Computed values

B3LYP gives chromium arsenide (No. 62) an orientation-averaged shear modulus G of 61.1 GPa, an E_iso of 150 GPa, a ν (polycrystalline) of 0.225, a single-crystal elastic constant C11 of 168 GPa, a single-crystal elastic constant C12 of 57.1 GPa and a single-crystal elastic constant C13 of 61.6 GPa.

PBE gives Ni3P (I-4) an orientation-averaged shear modulus G of 56.7 GPa, an E_iso of 156 GPa, a ν (polycrystalline) of 0.372, a single-crystal elastic constant C11 of 260 GPa, a single-crystal elastic constant C12 of 179 GPa and a single-crystal elastic constant C13 of 167 GPa.

Measurements on As (R-3m) find a Young's modulus of 39 GPa, a C11 of 130 GPa (trigonal, single crystal, 298 K), a C12 of 30.3 GPa (trigonal, single crystal, 298 K) and a C13 of 62.3 GPa (295 K, quoted from Pace et al.). AM05 gives rhombohedral arsenic an orientation-averaged shear modulus G of 39.0 GPa, an E_iso of 93.7 GPa, a ν (polycrystalline) of 0.200, a single-crystal elastic constant C11 of 145 GPa, a single-crystal elastic constant C12 of 42.3 GPa and a single-crystal elastic constant C13 of 27.2 GPa.

As measured, YB6 (Pm-3m) has a Young's modulus of 383 GPa. rev-vdW-DF2 gives yttrium hexaboride (No. 221) an orientation-averaged shear modulus G of 77.4 GPa, an E_iso of 202 GPa, a ν (polycrystalline) of 0.304 and a single-crystal elastic constant C11 of 460 GPa.

In the lab, WSi2 (I4/mmm) shows a shear modulus of 204 GPa, a Young's modulus of 438 GPa (tetragonal), a Poisson's ratio of 0.14, a C11 of 442.8 GPa, a C12 of 121.7 GPa and a C13 of 81 GPa. r2SCAN+D3 predicts that tetragonal WSi2 (I4/mmm) has an orientation-averaged shear modulus G of 216 GPa, an E_iso of 500 GPa, a ν (polycrystalline) of 0.157, a single-crystal elastic constant C11 of 465 GPa, a single-crystal elastic constant C12 of 125 GPa and a single-crystal elastic constant C13 of 102 GPa.

As measured, NaClO3 (P213) has a shear modulus of 13.8 GPa (cubic, 298 K, Hill average of single-crystal constants, ultrasonic pulse), a Poisson's ratio of 0.271 (cubic, 298 K, Hill average of single-crystal constants, ultrasonic pulse), a C11 of 50.9 GPa (cubic, single crystal) and a C12 of 14.2 GPa (cubic, single crystal, 298 K). r2SCAN gives cubic sodium chlorate an orientation-averaged shear modulus G of 16.4 GPa, an E_iso of 41.8 GPa, a ν (polycrystalline) of 0.276, a single-crystal elastic constant C11 of 60.7 GPa, a single-crystal elastic constant C12 of 16.4 GPa and a single-crystal elastic constant C13 of 16.4 GPa.

BEEF-vdW predicts that rock-salt SrSe (Fm-3m) has an orientation-averaged shear modulus G of 26.7 GPa, an E_iso of 65.2 GPa, a ν (polycrystalline) of 0.221, a single-crystal elastic constant C11 of 88.4 GPa, a single-crystal elastic constant C12 of 14.3 GPa and a single-crystal elastic constant C13 of 14.3 GPa.